Simulation summary

Compound & Space group & Case & Theory & Theoretical E$_{g}$ [eV] & lab value \\
\hline
rhombohedral Ba$_{2}$NH & R$\bar{3}$m & - & HSE06 & 1.93 & - \\
hcp Mg & - & - & vdW-DF-C09 & 0.00 & band gap 0 eV (a metal, no gap) \\
cubic CsCl & Fm$\bar{3}$m & on the lattice of RbCl & GW (G0W0 from PBE) & 7.47 & unstrained CsCl (CsCl type, Pm-3m): band gap 8.3 eV (mostly low-temperature values) \\
tetragonal Al$_{2}$GaN$_{3}$ & I4/mmm & - & PBE & 2.57 & Al2GaN3 (alloy, P63mc): band gap 4.87 eV (film, optical transmittance and reflectance) \\
monoclinic Rb$_{2}$K(TeO$_{3}$)F & Cm & - & r2SCAN & 4.40 & - \\
monoclinic RuCoNi$_{2}$Ge$_{4}$ & Pm & +3% biaxial strain in the (001) plane, other dimensions held & PBE & 0.00 & - \\
tetragonal V$_{2}$Al & I4/mmm & - & r2SCAN & 0.00 & - \\
tetragonal BaFCl & P4/nmm & on the lattice of SrFCl & PBE0@PBE & 7.15 & - \\
NaCaSb & P-62m & - & HSE06 & 1.51 & - \\
rhombohedral CuScO$_{2}$ & R$\bar{3}$m & on the lattice of NaScO2 & PW91 & 0.52 & unstrained CuScO2 (3-layer polytype, R-3m): optical gap 3.88 eV (powder, UV-vis absorption spectra) \\
chalcopyrite AgAlS$_{2}$ & I$\bar{4}$2d & - & HSE06@PBE & 3.11 & band gap 3.13 eV (single crystal, room-temperature gap) \\
monoclinic Bi$_{2}$BrCl$_{5}$ & C2 & - & r2SCAN+rVV10 & 2.48 & - \\
tetragonal SnWO$_{5}$ & I4mm & - & PBEsol & 2.20 & - \\
monoclinic K$_{8}$(BO$_{3}$)$_{2}$(O$_{2}$) & C2/m & - & r2SCAN+rVV10 & 2.50 & - \\
monoclinic AgBi$_{5}$Te$_{8}$ & C2/m & - & HSE06 & 0.29 & - \\
rhombohedral SnGeSeTe & R3m & (11$\bar{2}$0) facet, 8.3 Å film & HSE03 & 0.86 & - \\
rhombohedral Nb$_{2}$V$_{3}$Ga & R$\bar{3}$m & - & r2SCAN & 0.00 & - \\
MnCr4VS8 & C2/m & - & r2SCAN & 0.62 & - \\
trigonal Tl$_{2}$MgO$_{2}$ & P$\bar{3}$m1 & - & HSE06 & 1.57 & - \\
triclinic Sr$_{4}$Co$_{3}$IrO$_{12}$ & P1 & - & r2SCAN+U & 0.63 & - \\
rhombohedral NiFe$_{2}$OsO$_{6}$ & R3 & - & r2SCAN & 0.00 & - \\
monoclinic SrCdSi$_{2}$O$_{6}$ & C2/c & - & HSE06 & 5.35 & - \\
tetragonal BaMg$_{3}$S$_{4}$ & I$\bar{4}$2m & - & r2SCANh & 3.45 & - \\
orthorhombic PbIBr & Pnma & - & HSE06 & 3.23 & - \\